DFT results

CsCePo2 [R-3m] by r²SCAN+rVV10 => crystal binding energy relative to isolated atoms 3.93 eV/atom, crystallographic density D_x 6.43 g/cm^3
Ca2TiRuO6 [P21/c] by r²SCAN => V/N 11 Å3/atom
Sr2MnPdO6 [R-3] by r²SCAN+U => second-order elastic constant C11 259 GPa, second-order elastic constant C12 141 GPa, second-order elastic constant C13 105 GPa, second-order elastic constant C33 262 GPa, second-order elastic constant C44 73.4 GPa, second-order elastic constant C14 18.9 GPa
ZnInGeAs3 [Cm], Sb_Ge by r²SCAN+rVV10 with HSE06 band edges => donor level (0/+) above E_v 0.30 eV, donor level (0/+) below E_c 0.00 eV
CuMg31O32 [Pm-3m] by r²SCAN => effective density of states at the valence band edge at 300 K 5.5e+20 cm^-3, splitting between the top valence band and the next same-spin band 1.20 eV, energy distance to the opposite-spin VBM 0.51 eV
bixbyite indium(III) oxide [Ia-3], (Al_In + Mo_In) complex by r²SCAN => complex binding energy for (Al_In–Mo_In)^3+ from Al_In^0 + Mo_In^3+ (positive means attraction) 0.15 eV, complex binding energy for (Al_In–Mo_In)^2+ from Al_In^0 + Mo_In^2+ (positive means attraction) 0.08 eV, complex binding energy for (Al_In–Mo_In)^+ from Al_In^0 + Mo_In^+ (positive means attraction) -0.01 eV
SrCaPtAl [R3m] by r²SCAN+rVV10 => bulk elastic modulus 30 GPa
CsMo(SO4)2 [P-3] by r²SCAN+U => calculated minimum direct energy gap 4.53 eV
NaTl2HoI6 [R3] by r²SCAN+rVV10 (remark: 4f levels left out) => ΔE_hull 27 meV/atom, crystallographic density D_x 5.47 g/cm^3, formation energy E_f calculated with spin–orbit coupling (SOC) -1.159 eV/atom
iron [P63/mmc] by r²SCAN => unscreened Drude plasma energy 6.66 eV, lowest of the three principal unscreened plasma energies 6.33 eV, lowest plasmon energy 12.18 eV, localised surface plasmon Q factor (−ε_1/ε_2) for 633 nm light 0.20, solar absorptivity of the opaque material 35 %, luminous transmittance T_lum for a 10 nm thin film 25 %; vs expt.: Fe (Im-3m): plasma energy = 3.94 eV (from infrared Drude fit, optical)
Ti10ZnSb5 [I422] by r²SCAN => shortest Ti–Ti distance 2.63 Å, shortest Zn–Sb bond length 2.63 Å, shortest Ti–Sb bond length 2.76 Å, shortest Ti–Zn bond length 2.77 Å
GdIr2B2 [Fddd] by r²SCAN => unscreened Drude plasma energy 3.96 eV, lowest of the three principal unscreened plasma energies 3.14 eV, lowest plasmon energy 17.55 eV, solar absorptivity of the opaque material 52 %, luminous transmittance T_lum for a 10 nm thin film 35 %, width of the energy range where the principal components of Re ε differ in sign 0.00 eV
Fm-3m Ir(100)/Fm-3m MgS(100) stack by r²SCAN+rVV10 (remark: this method failed a lab check: work of separation) => work of separation per unit area 1.67 J/m^2
Zr6MnGe2 [P-62m] by r²SCAN => magnitude of the Ge quadrupole coupling constant 18.9 MHz, highest NQR transition frequency for Ge 3.14 MHz
Zn3TeSe2 [Cc] by r²SCAN+rVV10 => mean Zn Bader volume 15.3 Å3, mean Te Bader volume 37.7 Å3, mean Se Bader volume 30.9 Å3
CoAuSnSe3 [Cmcm] by r²SCAN => n(Sn 5p) per atom summed over filled states 2.1, n(Se 4p) per atom summed over filled states 4.5, barycentre of the filled part of the Se 4p band referenced to the Fermi energy -3.42 eV
ordered Mg2In2.5Al0.5 [P4/mmm] by r²SCAN => worst-axis resistivity scaling figure of merit ρ_0 × λ 11.5 ×10⁻¹⁶ Ω m²
Pd9Cu2Sb [P4/mmm] by r²SCAN => worst-axis resistivity scaling figure of merit ρ_0 × λ 17.9 ×10⁻¹⁶ Ω m²
Ruddlesden–Popper Sr3Ti2O7 by AFQMC on the volume (with the RPA's size correction) => AFQMC bulk modulus 144.4 GPa, AFQMC equilibrium volume 12.83 Å3/atom, volume correction ΔV/V from AFQMC -0.6 %; vs expt.: volume = 12.92 Å³/atom (diffraction)
AgCuCdGeSe4 [I-4], at 300 K by r²SCAN+rVV10 => cubic force at classical thermal amplitudes (% of harmonic) 23, % of heat-carrying phonon scattering from 4ph processes 30, Wigner coherence term as a percentage of total κ_L 11
Ba2Sc2O5 [Ima2], at 300 K by r²SCAN => cubic force at classical thermal amplitudes (% of harmonic) 16, % of heat-carrying phonon scattering from 4ph processes 9, Wigner coherence term as a percentage of total κ_L 14
Pd2AuAl2 [P4/mbm] by r²SCAN => volume-normalised absorption cross-section of a small spherical particle in water over 400–700 nm 15 μm²/μm³, volume-normalised absorption cross-section of a small spherical particle in water over 700–1350 nm 8.6 μm²/μm³
TlYTe2 [R-3m] by r²SCAN+rVV10 => shortest Y–Te bond length 3.09 Å, shortest Tl–Te bond length 3.43 Å
RbZnSb [P63/mmc] by GGA-PBEsol => formation energy -0.4 eV/atom